CuS2 [R3m] by rev-vdW-DF2 => formation energy per atom 0.08 eV atom⁻¹
LiO2RbZn [I-4m2] by r²SCAN => conduction-band effective mass 0.36 m_e
Li2CeCmMo4O16 [P-4] by r²SCAN+U => m_n* parallel to the (001) plane 1.4 m_e
Ag2CuZn3 [Cmmm] by r²SCAN => DOS at the Fermi level 0.22 per eV per atom
AsCuSr [P6_3/mmc] by r²SCAN => unit-cell edge length a 4.247 Å, c lattice constant 8.570 Å, mass per unit volume 5.610 g/cm³, ⟨d_NN⟩ 2.720 Å, separation of the closest pair of atoms 2.452 Å [experiment: a = 4.273 Å (X-ray diffraction)]
Ca2PdO3 [Immm] by r²SCAN => conduction-band effective mass 0.50 m_e
GaN, -2.4% strain applied along the [1-100] axis by GLLB-SC => theoretical E_gap 3.10 eV [experiment: unstrained GaN (wurtzite, P63mc): band gap = 3.4 eV (optical)]
bixbyite In2O3 [Ia-3], Mg on In's site next to Zn on In's site by r²SCAN => association energy (Mg(In)⁰ + Zn(In)⁰ ⇌ (Mg(In)–Zn(In))⁰, isolated defects minus complex) 0.72 eV, association energy (Mg(In)⁻ + Zn(In)⁻ ⇌ (Mg(In)–Zn(In))²⁻, isolated defects minus complex) -0.38 eV
Rb2Li2US4 [C2/m] by HSE06 => theoretical minimum direct band gap 2.89 eV
AlHf2Si2 [Immm], biaxially strained by -1.6% in the (010) plane by PBEsol => lowest q = 0 optical phonon frequency ν_opt (minus sign if imaginary) 91.26 cm-1
Br6In2K3Na [C2/m] by r²SCAN+rVV10 => conduction-band effective mass 0.59 m_e
BaMgSi [Pnma] by r²SCAN => bulk-to-shear modulus ratio 1.54, longitudinal sound velocity v_L 4.13 km s⁻¹, transverse sound velocity 2.43 km s⁻¹, Debye velocity 2.70 km s⁻¹, Debye temp. 265 K, κ_L,min 0.54 W m-1 K-1
CeFeC2 [Cc] by HSE06 => theoretical lowest direct band-gap energy E_dir 0.523 eV
CuPt2Ti [Pmmn] by r²SCAN => ε_2^inter(0.5 eV) 26, ε_2^inter(0.75 eV) 32, ε_2^inter(1 eV) 27, ε_2^inter(1.25 eV) 35, ε_2^inter(1.5 eV) 29, ε_2^inter(2 eV) 29
AlBiO6Te [P312], electrons by HSE06+SOC => thermopower at 600 K for a doping level of 1e+18 cm⁻³ -564 μV/K, thermopower at 600 K for a doping level of 1e+19 cm⁻³ -368 μV/K, thermopower at 600 K for a doping level of 1e+20 cm⁻³ -192 μV/K, thermopower at 600 K for a doping level of 1e+21 cm⁻³ -72 μV/K
AlMn3 [I4/mmm] by r²SCAN => real part of the dielectric constant at a wavelength of 633 nm 3.0, imaginary part of the relative permittivity at 633 nm 21
Al4Ge3O14Si [R-3m] by r²SCAN => hole effective mass (harmonic mean over directions) 1.105 m_e
CaIn2O6Sn [R3], at 9 GPa by HSE06 => volumetric change -5.016 %
AgAsCu2S4 [I-42m] by r²SCAN => vibrational Helmholtz energy A_vib at 50 K 34 meV per atom, vibrational Helmholtz energy A_vib at 100 K 29 meV per atom, vibrational Helmholtz energy A_vib at 200 K 9 meV per atom, vibrational Helmholtz energy A_vib at 298 K -21 meV per atom, vibrational Helmholtz energy A_vib at 600 K -157 meV per atom, vibrational Helmholtz energy A_vib at 1000 K -395 meV per atom
O7P2Rb2Sr [C2/c] by r²SCAN => bulk modulus B 46 GPa
AgCsMgO2 [Cmme] by SevenNet-0 (machine-learned potential) (remark: without LO-TO splitting) => highest phonon wavenumber at q = 0 (without LO–TO splitting) 498 cm-1
HgMg3Se4 [Pmn2_1] by HSE06 => electronic dielectric constant 5.05, index of refraction (n) 2.25, birefringence 0.030, optical reflectivity at photon energies below E_g 0.148, high-frequency polarizability α_∞ 29.4 Å³ per formula unit
CrInNi6 [P4/mmm] by r²SCAN => EFG V_zz (Cr) 0.35 ×10²¹ V/m², η_Q(Cr) 0.00, absolute value of the nuclear quadrupole coupling constant of chromium 1.28 MHz, max. NQR freq. (Cr) 0.640 MHz, EFG V_zz (In) 1.12 ×10²¹ V/m², η_Q(In) 0.00
β-MoTe2(001)/TaN(11-20) [P-62m] interface by r²SCAN+rVV10 => work of interfacial separation 0.42 J/m2